Simulation summary

| compound | space group | method | result | expt. |
|---|---|---|---|---|
| intermetallic MnRh3Zn4 | P4/mmm | r²SCAN | E_hull 52 meV per atom; cohesion energy 3.56 eV per atom; density of states at the Fermi level 0.35 per eV per atom; γ_band 6.72 mJ/(mol K²); density 9.58 g/cc | - |
| BaNi2Ga | P63/mmc | r²SCAN | E_hull 0.0 meV per atom; cohesion energy 3.85 eV per atom; density of states at the Fermi level 0.53 per eV per atom; γ_band 4.96 mJ/(mol K²); density 6.47 g/cc | - |
| Ba2AuGe3 | Fmmm | r²SCAN | E_hull 0.0 meV per atom; cohesion energy 3.92 eV per atom; density of states at the Fermi level 0.14 per eV per atom; γ_band 2.04 mJ/(mol K²); density 6.85 g/cc; heat of formation with spin-orbit effects included -0.738 eV per atom | - |
| Sc6NS5 | C2/m | r²SCAN | E_hull 52 meV per atom; cohesion energy 5.72 eV per atom; density of states at the Fermi level 0.45 per eV per atom; γ_band 12.7 mJ/(mol K²); density 3.68 g/cc | - |
| YbCoGa5 | P4/mmm | r²SCAN | E_hull 0.0 meV per atom; cohesion energy 3.41 eV per atom; density of states at the Fermi level 0.39 per eV per atom; γ_band 6.44 mJ/(mol K²); density 8.33 g/cc; heat of formation with spin-orbit effects included -0.429 eV per atom | Sommerfeld coefficient 11.2 mJ/(mol K²) (on a single crystal) |
| dysprosium chromium carbide Dy2Cr2C3 | C2/m | r²SCAN | E_hull 0.0 meV per atom; density of states at the Fermi level 0.41 per eV per atom; γ_band 6.72 mJ/(mol K²); density 8.24 g/cc; total moment (4f moments not included) 0.00 μB per formula unit | - |
| Au6InSn | I4/mmm | r²SCAN | E_hull 37 meV per atom; cohesion energy 3.34 eV per atom; density of states at the Fermi level 0.31 per eV per atom; γ_band 5.92 mJ/(mol K²); density 15.3 g/cc; heat of formation with spin-orbit effects included -0.062 eV per atom | - |
| AgSb2TeS3 | R-3m | r2SCAN+rVV10 | E_hull 86 meV per atom; cohesion energy 3.09 eV per atom; density of states at the Fermi level 0.34 per eV per atom; γ_band 5.60 mJ/(mol K²); density 5.32 g/cc; heat of formation with spin-orbit effects included -0.152 eV per atom | - |
| palladium germanide PdGe2 | Fm-3m | r²SCAN | E_hull 150 meV per atom; cohesion energy 4.08 eV per atom; density of states at the Fermi level 0.34 per eV per atom; γ_band 2.40 mJ/(mol K²); density 7.69 g/cc | - |
| Ba2Pt9Al16 | Immm | r²SCAN | E_hull 8 meV per atom; cohesion energy 5.15 eV per atom; density of states at the Fermi level 0.36 per eV per atom; γ_band 22.7 mJ/(mol K²); density 8.67 g/cc; heat of formation with spin-orbit effects included -0.968 eV per atom | - |
| intermetallic Sc4CuAgAu2 | R-3m | r²SCAN | E_hull 11 meV per atom; cohesion energy 4.29 eV per atom; density of states at the Fermi level 0.60 per eV per atom; γ_band 11.28 mJ/(mol K²); density 8.18 g/cc; heat of formation with spin-orbit effects included -0.598 eV per atom | - |
| intermetallic Ag3Au2Ga | Pmm2 | r²SCAN | E_hull 108 meV per atom; cohesion energy 3.05 eV per atom; density of states at the Fermi level 0.25 per eV per atom; γ_band 3.54 mJ/(mol K²); density 12.62 g/cc; heat of formation with spin-orbit effects included -0.006 eV per atom | - |